First-principles data

With DFT (r2SCAN), we obtain for TiVMo2 (space group P4/mmm) an intensity reflection coefficient at 450 nm of 56 %, an intensity reflection coefficient at 550 nm of 58 %, an intensity reflection coefficient at 633 nm of 58 % and an intensity reflection coefficient at 650 nm of 58 %.
With hybrid DFT (HSE06), we obtain for a Mg substitutional on Ga in luzonite-type In0.25Ga0.75N a charge-state transition level (0/-1) referenced to the VBM of 0.14 eV and a charge-state transition level (0/-1) under the CBM of 2.00 eV.
With r2SCAN+rVV10, we obtain for K3Sc2AlSe6 (space group C2/m) a formation energy relative to the convex hull of 64 meV/atom, a cohesive energy of the solid of 4.24 eV/atom and a volumetric mass density of 3.91 g/cc.
Calculations on Y2NiAu3 (space group Pmm2) with DFT (r2SCAN) yield an imaginary part of the interband dielectric function at 3 eV of 8.2 and an imaginary part of the interband dielectric function at 5 eV of 6.2.
With r2SCAN+rVV10 with HSE06 band edges, we obtain for interstitial As in 2H-WS2 (space group P63/mmc) (in the growth that favours it most) a formation energy E_f of the defect with charge +3 for a Fermi level at the top of the valence band of 4.20 eV, a formation energy E_f of the defect with charge +2 for a Fermi level at the top of the valence band of 4.03 eV, a formation energy E_f of the defect with charge +1 for a Fermi level at the top of the valence band of 4.35 eV, a formation energy E_f of the defect with charge 0 for a Fermi level at the top of the valence band of 5.28 eV, a formation energy E_f of the defect with charge -1 for a Fermi level at the top of the valence band of 5.53 eV and a formation energy E_f of the defect with charge -2 for a Fermi level at the top of the valence band of 7.89 eV.
With PBEsol+DMFT, we obtain for Mn2Ru3Zn (space group P-3m1) a calculated energy gap of 0.0 eV.
With r2SCAN+U+rVV10, we obtain for Cs4FeO3 (space group P-1) a maximum phonon wavenumber of 589 cm-1, a highest LO phonon frequency at Γ of 589 cm-1, a mean vibrational frequency of 165 cm-1, a T_D derived from the average phonon frequency of 317 K, a widest gap in the phonon density of states of 234 cm-1 and a zero-point energy (ZPE) of 30.8 meV/atom.
Calculations on Li2Mn2As2H (space group I4/mmm) with DFT (r2SCAN) yield a volume-specific absorption cross-section σ_abs/V of a small sphere in H₂O (400–700 nm) of 17 μm²/μm³ and a volume-specific absorption cross-section σ_abs/V of a small sphere in H₂O (700–1350 nm) of 9.1 μm²/μm³.
With DFT (r2SCAN), we obtain for RbB4CN3 (space group P6_3/mmc) an enthalpy of formation of -1.0 eV/atom.
Calculations on SrAgF5 (space group C2/c) with DFT (r2SCAN) yield an EFG V_zz (Ag) of 8.41 ×10²¹ V/m², a quadrupole asymmetry parameter for silver of 0.70, an EFG V_zz (Sr) of 4.66 ×10²¹ V/m², a quadrupole asymmetry parameter for strontium of 0.15, an unsigned quadrupole coupling constant (QCC) of Sr of 34.4 MHz and a highest pure quadrupole resonance frequency of strontium of 5.71 MHz.
With linear response in r2SCAN, we obtain for NiBe3 (space group P3m1) a λ of 0.22.
Calculations on ZrTiFe2Ir2Si2 (space group P-4m2) with DFT (r2SCAN) yield a N(E) within ~0.2 eV of E_F of 0.479 states/eV per atom.
Calculations on La2Cl5 (space group P2_1/m) with r2SCAN+rVV10 shifted to the HSE06 gap yield a calculated absorption edge offset above E_g of 0.12 eV, a direct absorption edge (α = 10 μm⁻¹) of 1.70 eV, an absorption coefficient at 589 nm from direct transitions of 5.8 per μm and a limiting efficiency of a 0.5-micrometre-thick solar cell based on the direct absorption spectrum of 28.7 %.
Calculations on α-BiNbO4 (010) (terminated by half a plane of Bi, with O beneath) with DFT (r2SCAN) yield a surface formation energy of 0.7 J/m2.
With hybrid DFT (HSE06), we obtain for C20H12Cd3N2O12 (space group P-1) a calculated direct band gap of 3.68 eV and a calculated E_g (with SOC) of 3.66 eV.
With DFT (r2SCAN), we obtain for LaNiRuSi2 (space group I-4m2) a mean Bader charge on lanthanum atoms of 1.52 e, a mean Bader charge on nickel atoms of -0.39 e, a mean Bader charge on ruthenium atoms of -1.11 e and a mean Bader charge on silicon atoms of -0.01 e.
With DFT (r2SCAN), we obtain for YAu2ZnGa (space group I-4m2) a real dielectric function ε_1(633 nm) of -8.4 and an imaginary permittivity ε″ at 633 nm of 12.
Experiment gives MgSe (phase not stated) a formation enthalpy of -272.9 kJ/mol. Calculations on MgSe (space group F-43m) with r2SCAN+rVV10 yield an enthalpy of formation of -1.3 eV/atom.
Calculations on KMgSbTe3 (space group P2_1/m) with r2SCAN+rVV10 yield a b-axis electron effective mass of 0.12 mₑ, an electron effective mass m_e* at 8° from a of 0.46 mₑ and an electron effective mass in a direction tilted 8 degrees from the perpendicular to the ab plane of 1.8 mₑ.
Calculations on VWMo2Si8 (space group P4/mmm) with rev-vdW-DF2 yield an enthalpy of formation of -0.4 eV/atom.
Calculations on an In substitutional on Mo in TaMoS3Te (space group P2/m) (1/4 substitution) with r2SCAN+D3(BJ) yield an energy of substitution of 3.1 eV.
Measurements on P0.5As0.5 (alloy, Cmce) find a band gap of 0.26 eV (absorption edge from polarised infrared reflection). Calculations on AsP (space group Pnma) with hybrid DFT (HSE06) yield a calculated energy gap of 0.6 eV.
Calculations on Ti5TaC6 (space group C2/m) (temperature: 300) with self-consistent phonons (a learned potential corrected by r2SCAN, on DFT's structure as the potential relaxed it when warm) yield a lowest static phonon frequency in the supercell at 300 K (SCPH, r2SCAN-corrected potential) of 105 cm-1, a static frequency of the softest cell-doubling mode at 300 K (SCPH, r2SCAN-corrected potential) of 118 cm-1, a static SCPH frequency of the lowest zone-center optical mode at 300 K using an r2SCAN-corrected MLIP of 187 cm-1, a degree of anharmonicity at 300 K with zero-point vibrations included (SCPH, ML potential corrected to r2SCAN) of 0.13, an equilibrium volume at 300 K (SCPH, r2SCAN-corrected MLIP) of 10.41 Å3/atom and a vibrational free energy F_vib at T = 300 K (SCPH, r²SCAN-corrected ML potential) of 64.8 meV/atom.
With DFT (r2SCAN), we obtain for Ca2Ni2Ag (space group Immm) a Ni 3d PDOS per atom integrated over occupied states of 9.1, a mean energy of the filled nickel 3d states measured from the Fermi level of -1.37 eV, an Ag 4d PDOS per atom integrated over occupied states of 9.9 and a mean energy of the filled silver 4d states measured from the Fermi level of -5.14 eV.